Calculated properties

Task: estimate the HSE06 result for Ti$_{6}$PdSe$_{2}$ (P$\bar{6}$2m, no. 189) (remark: without LO-TO splitting).
Answer: top optical phonon 318 cm⁻¹

Q: What does r2SCAN+rVV10 give for C$_{12}$H$_{10}$CuN$_{6}$S$_{2}$ (C2/c, no. 15)?
A: The energy above hull is 204 meV/atom, the cohesive energy is 4.99 eV/atom and the density is 1.83 g/cm³.

Task: estimate the r2SCAN+rVV10 with HSE06 band edges result for F substituting for S in Mg$_{3}$Se$_{2}$S (Cc, no. 9).
Answer: emission width at 300 K (hole capture at charge 0) 0.52 eV

Task: estimate the r2SCAN result for ZnAlAsS (R3m, no. 160) (+2% biaxial strain in the (10-10) plane) (remark: without LO-TO splitting).
Answer: top optical phonon 391 cm⁻¹

Task: estimate the r2SCAN result for an interstitial Ag atom in Zr$_{33.33}$O$_{66.67}$ glass (mean over sites) (remark: the same calculation in HSE06 failed its lab check; a learned potential made the glass).
Answer: transition level above valence band (+2/+1) 0.42 eV, transition level above valence band (+1/0) 3.45 eV, transition level above valence band (0/-1) 3.18 eV and transition level above valence band (+1/-1) 3.32 eV

Q: What does r2SCAN give for Mg$_{5}$Ni$_{6}$Sn (Cmmm, no. 65)?
A: The states at the Fermi level is 0.57 per eV per atom.

Q: What does PBEsol give for ScInAlN3 (P3m1)?
A: The static permittivity is 33.

Task: estimate the r2SCAN result for molybdenum monoarsenide (MoAs) (P$\bar{6}$m2, no. 187).
Answer: plasma frequency 4.99 eV, rms Fermi velocity 6.06 ×10⁵ m/s, resistivity times mean free path 12.7 ×10⁻¹⁶ Ω m², lowest plasma frequency 4.73 eV, highest plasma frequency 5.48 eV and resistivity times mean free path along best axis 10.6 ×10⁻¹⁶ Ω m²

Q: What does r2SCAN give for Na$_{3}$LiAg$_{4}$Cl$_{8}$ (R$\bar{3}$m, no. 166)?
A: The mean Bader basin volume (Na) is 8.9 Å³, the mean Bader basin volume (Li) is 4.1 Å³, the mean Bader basin volume (Ag) is 19.5 Å³ and the mean Bader basin volume (Cl) is 28.7 Å³.

Task: estimate the r2SCAN result for ordered Ba$_{0.5}$Sr$_{0.5}$Sn$_{2}$ (F$\bar{4}$3m, no. 216).
Answer: states at the Fermi level 0.084 per eV per atom

Q: What does r2SCAN give for Ba$_{2}$MgGa$_{3}$Al$_{4}$ (P$\bar{4}$m2, no. 115)?
A: The states at the Fermi level is 0.24 per eV per atom.

Task: estimate the r2SCAN result for SrAuZnSi$_{2}$ (I$\bar{4}$m2, no. 119).
Answer: volume 19 Å³ per atom

Q: What does r2SCAN+rVV10 give for Ba substituting for Ca in CaMgSc$_{4}$O$_{8}$ (R3m, no. 160) (1 in 4)?
A: The substitution energy is 3.3 eV.

Task: estimate the PBEsol+DMFT result for VFe3 (I4/mmm).
Answer: largest lasting moment of a d shell in the paramagnet 1.568 μB, largest instantaneous moment of a d shell 2.272 μB and mass enhancement of the quasiparticles 3.187

Task: estimate the r2SCAN with HSE06 band edges result for O substituting for F in strontium nitride fluoride (Sr$_{2}$NF) (Fd$\bar{3}$m, no. 227) (remark: further charges may be stable).
Answer: zero phonon line (electron capture at charge 0) 1.69 eV, relaxation energy (electron capture at charge 0) 0.59 eV, mean phonon energy (electron capture at charge 0) 40 meV, lower bound on the Huang Rhys factor (electron capture at charge 0) 15.0, classical barrier to nonradiative capture (electron capture at charge 0) 0.50 eV and emission peak if radiative (electron capture at charge 0) 1.09 eV

Q: What does r2SCAN+rVV10 shifted to the HSE06 gap give for Cs2Ag2PbBr6 (C2/m)?
A: The onset of direct absorption at 1 per μm is 3.10 eV, the theoretical onset above band gap is 0.16 eV, the onset of direct absorption at 10 per μm is 3.60 eV, the direct absorption at 589 nm is 0.00 per μm and the efficiency of an ideal solar cell 0.5 μm thick by direct absorption is 3.2 %.

Q: What does r2SCAN+U give for Li3MnFe2(BO3)3 (P1)?
A: The electron mass (at 11° from the normal to the bc plane) is 0.47 m_e, the electron mass (at 10° from b) is 0.78 m_e and the electron mass (at 11° from the normal to the ab plane) is 0.86 m_e.

Q: What does r2SCAN+rVV10 give for Ba$_{5}$ScS$_{6}$ (C2/m, no. 12)?
A: The resistivity times mean free path along worst axis is 65.1 ×10⁻¹⁶ Ω m².

Q: What does r2SCAN give for the neutral Fe vacancy in La$_{4}$FeSb$_{2}$S$_{10}$ (Pbcm, no. 57) (Fe-rich)?
A: The unrelaxed formation energy is 1.12 eV and the change of net moment is 4 μB.

Task: estimate the r2SCAN result for Ti$_{3}$AlC$_{4}$ (Pm$\bar{3}$m, no. 221).
Answer: net moment 0.0 μB per atom

Q: What does r2SCAN with spin–orbit coupling give for conduction-band electrons in Cu$_{2}$HgSiSe$_{4}$ (I$\bar{4}$2m, no. 121) (remark: The undoped crystal's own electrons and holes change the coefficient by 10 μV/K or more up to 10¹⁸ per cm³ at 600 K and up to 10¹⁹ at 900 K, and the second set's often at heavier doping and lower temperature too. Those values hang on the gap, and on giving electrons and holes the same relaxation time. r2SCAN usually makes a gap too narrow. HSE06 gives these bands a gap of 0.88 eV)?
A: The highest power factor over relaxation time (with a coefficient of at least 100 microvolt per K, 300 K) is 0.86 ×10¹⁰ W/(m K² s) and the highest power factor over relaxation time (with a coefficient of at least 100 microvolt per K, 600 K) is 4.7 ×10¹⁰ W/(m K² s).

Task: estimate the r2SCAN+rVV10 result for Sr$_{6}$AsN$_{2}$Cl$_{3}$ (C2/m, no. 12).
Answer: mean Bader charge (Sr) 1.44 e, mean Bader charge (As) -1.97 e, mean Bader charge (N) -2.02 e and mean Bader charge (Cl) -0.88 e

Task: estimate the r2SCAN result for a (1 1 1)-oriented LaMn$_{4}$Al$_{8}$ surface (I4/mmm, no. 139).
Answer: surface energy 1.4 J/m²

Task: estimate the r2SCAN result for ZrTaW$_{4}$ (F$\bar{4}$3m, no. 216).
Answer: shear modulus 102 GPa, Young's modulus 270 GPa, Poisson ratio 0.32, density 15.6 g/cm³, hydrostatic bulk modulus 248 GPa and universal anisotropy index 0.10

Task: estimate the r2SCAN+rVV10 result for C$_{22}$H$_{32}$N$_{2}$NiO$_{10}$ (P1, no. 1).
Answer: elastic constant (C24) 3.3 GPa, elastic constant (C25) -1.6 GPa, elastic constant (C26) -5.1 GPa, elastic constant (C34) -4.2 GPa, elastic constant (C35) -6.7 GPa and elastic constant (C36) -0.1 GPa

Q: What does r2SCAN+rVV10 give for KNaAl$_{2}$Br$_{8}$ (R$\bar{3}$, no. 148)?
A: The hole mass (in the ab plane) is 11 m_e and the hole mass (along c) is 6.3 m_e.

Task: estimate the r2SCAN+rVV10 result for Al$_{2}$Si$_{2}$O$_{5}$(OH)$_{4}$ (Cc, no. 9).
Answer: bulk modulus 56 GPa
When Al2Si2O5(OH)4 (P1) is measured, the bulk modulus is 66.39 GPa (powder, synchrotron X-ray diffraction in a diamond anvil cell to 3 GPa).

Q: What does r2SCAN give for recoil-free γ-ray resonance absorption by tin-119 in Pt$_{5}$GaSn (P4/mmm, no. 123)?
A: The isomer shift against CaSnO3 or SnO2 (Sn) is 1.35 mm/s, the quadrupole splitting (Sn) is 0.62 mm/s, the field gradient Vzz (Sn) is -7.48 ×10²¹ V/m² and the field gradient's asymmetry (Sn) is 0.00.

Q: What does PBEsol give for LaCoNiP$_{2}$ (I$\bar{4}$m2, no. 119) (-1% biaxial strain in the (001) plane)?
A: The lowest optical phonon at the zone centre (negative if imaginary) is 119.9 cm⁻¹.

Task: estimate the PBEsol with spin–orbit coupling result for Pt5AlP (P4/mmm).
Answer: superconducting temperature at other mu star (0.10) 0.00 K and superconducting temperature at other mu star (0.16) 0.00 K

Task: estimate the r2SCAN result for PbTaSe$_{2}$ (P$\bar{6}$m2, no. 187).
Answer: energy of formation -0.7 eV per atom

Task: estimate the SCAN result for GaB$_{4}$P$_{4}$Sb (Imm2, no. 44) (remark: doubtful: it includes the strain energy of another functional's geometry).
Answer: energy of formation -0.1 eV per atom